When Y2VO5 (C2/c) is calculated with r2SCAN+U, the calculated smallest direct gap is 1.20 eV.
When Cs2Mg3NpF12 (R-3m) is calculated with r2SCAN+U, the calculated smallest direct gap is 2.82 eV and the calculated fundamental gap including spin–orbit effects is 2.56 eV.
We ran HSE06 on Cs4Cl3F (No. 65) and found that its calculated smallest direct gap is 6.14 eV and its calculated fundamental gap including spin–orbit effects is 6.12 eV.
When K2NaNpBr6 (P21/c) is calculated with r2SCAN+rVV10, the calculated smallest direct gap is 1.92 eV and the calculated fundamental gap including spin–orbit effects is 1.75 eV.
When C10H9NO3S (No. 2) is calculated with HSE06, the calculated smallest direct gap is 4.54 eV and the calculated fundamental gap including spin–orbit effects is 4.54 eV.
When Fr2CuScCl6 (No. 225) is calculated with HSE06, the calculated smallest direct gap is 3.83 eV, the calculated fundamental gap including spin–orbit effects is 3.75 eV and the calculated lowest direct energy gap with spin–orbit effects is 3.81 eV.
We ran HSE06 on Al3H7S (No. 156) and found that its calculated smallest direct gap is 4.77 eV and its calculated fundamental gap including spin–orbit effects is 4.73 eV.
We ran DD-RSH-CAM on orthorhombic SiP (Cmc21) (on the r2SCAN+rVV10 structure) and found that its calculated smallest direct gap is 2.08 eV. Measurements on it find a band gap of 1.71 eV.
When ordered Mg0.25Hg0.5Cd0.25S (No. 121) is calculated with GW (G₀W₀@r2SCAN), the calculated smallest direct gap is 1.93 eV, the quasiparticle residue at the top of the valence band is 0.75, the quasiparticle residue at the bottom of the conduction band is 0.79, the calculated fundamental gap including spin–orbit effects is 1.92 eV and the calculated lowest direct energy gap with spin–orbit effects is 1.92 eV.
When C10H8N2S2 (P21/c) is calculated with r2SCAN+rVV10, the calculated smallest direct gap is 3.17 eV.
When n = 3 Ruddlesden–Popper Sr4Ti3O10 is calculated with HSE06, the calculated smallest direct gap is 3.71 eV and the calculated fundamental gap including spin–orbit effects is 3.36 eV. In the lab, Sr4Ti3O10 (I4/mmm) shows a band gap of 3.39 eV (film, 49.3 nm, in the basal plane, ellipsometry and reflectivity).
We ran r2SCAN on Ag5Au3S4 (P1) and found that its calculated smallest direct gap is 1.32 eV and its calculated fundamental gap including spin–orbit effects is 1.25 eV.
We ran r2SCAN+rVV10 on KTlSr2Br6 (No. 146) and found that its calculated smallest direct gap is 4.47 eV and its calculated fundamental gap including spin–orbit effects is 4.18 eV.
We ran HSE06 on KScO2 (No. 194) and found that its calculated smallest direct gap is 6.04 eV, its volumetric mass density is 3.53 g/cc and its E_hull (compound itself excluded from the hull) is -86 meV per atom. When KScO2 (α-NaFeO2 type, R-3m) is measured, the density is 3.46 g/cm³ (powder).
We ran HSE06 on Ag2TiGeO5 (No. 36) and found that its calculated smallest direct gap is 2.47 eV and its calculated fundamental gap including spin–orbit effects is 2.43 eV.
When GdBr2Cl (C2/m) is calculated with HSE06, the calculated smallest direct gap is 5.06 eV.